Benchmark for Eu2ZnGe2OS6 (P-421m)

### Lattice constant c
| source | value | notes |
|---|---|---|
| DFT-LDA | 5.961 Å | calculated |
| HSE | 6.195 Å | calculated |
| HSEsol | 6.097 Å | calculated |
| r²SCAN+rVV10 | 6.106 Å | calculated |
| vdW-DF2 | 6.316 Å | calculated |
| HSE06+D3 | 6.083 Å | calculated |
| revPBE | 6.262 Å | calculated |
| revPBE+D3 | 6.069 Å | calculated |
| RPBE | 6.294 Å | calculated |
| GGA-PBE | 6.17 Å | calculated |
| r²SCAN | 6.143 Å | calculated |
| PBE0 | 6.191 Å | calculated |
| vdW-DF-cx | 6.066 Å | calculated |
| GGA-PBEsol | 6.037 Å | calculated |
| measured | 6.159 Å | powder XRD |

### Band gap
| source | value | notes |
|---|---|---|
| HSE | 1.96 eV | calculated |
| r²SCAN0 | 3.08 eV | calculated |
| optB86b-vdW | 0.00 eV | calculated |
| rVV10 | 0.00 eV | calculated |
| r²SCAN+D4 | 0.16 eV | calculated |
| LC-ωPBE, on the r²SCAN structure | 7.02 eV | calculated |
| r²SCAN+U, with Eu²⁺ and U = 5 eV, on the r²SCAN structure | 1.98 eV | calculated |
| GGA-PBEsol | 0.00 eV | calculated |
| PBE0 | 2.69 eV | calculated |
| DFT-LDA | 0.00 eV | calculated |
| r²SCAN | 0.00 eV | calculated |
| optB88-vdW | 0.00 eV | calculated |
| B3LYP | 1.98 eV | calculated |
| GGA-PBE | 0.00 eV | calculated |
| measured | 2.35 eV | powder, diffuse reflectance |

### Lattice constant a
| source | value | notes |
|---|---|---|
| r²SCAN+rVV10 | 9.316 Å | calculated |
| optB88-vdW | 9.384 Å | calculated |
| HSE06+D3 | 9.292 Å | calculated |
| PBE0 | 9.435 Å | calculated |
| BLYP | 9.624 Å | calculated |
| vdW-DF2 | 9.637 Å | calculated |
| r²SCAN | 9.366 Å | calculated |
| HSE | 9.442 Å | calculated |
| GGA-PBEsol | 9.26 Å | calculated |
| revPBE | 9.553 Å | calculated |
| DFT-LDA | 9.154 Å | calculated |
| GGA-PBE | 9.438 Å | calculated |
| optB86b-vdW | 9.33 Å | calculated |
| vdW-DF3-opt2 | 9.322 Å | calculated |
| measured | 9.397 Å | powder XRD |